When AlBNP (P3m1) is calculated with HSE06, the calculated band gap is 2.13 eV.
When Mg3ZnO3F2 (P3m1) is calculated with r2SCAN+rVV10, the shear modulus of elasticity is 44 GPa and the elastic modulus (E) is 111 GPa.
When 1T-SnSSe (biaxial ε_∥ = +1%, (0001) plane) is calculated with PBE+D3(BJ), the lowest zone-centre optic mode frequency (negative when imaginary) is 142.9 cm^-1.
We ran HSE06 on KNbSe2 (P6_3/mmc) and found that its calculated band gap is 1.19 eV.
When alpha-LiAlO2 (R-3m) is calculated with PBEsol, the cell volume per atom is 8.1 Å³ per atom. When LiAlO2 (P41212) is measured, the volume is 10.52 Å³/atom (diffraction).
When NaAl5Ge (I4/mmm) is calculated with r2SCAN+rVV10, the cell volume per atom is 17.9 Å³ per atom.
When a sheet of ordered W0.5Mo0.5S1.25Se0.75 (Cm) (1L) is calculated with r2SCAN+D3(BJ), the cleaving energy is 0.45 J/m^2.
When GdFe3NiB4 (Pmn21) is calculated with r²SCAN, the bulk elastic modulus is 180 GPa.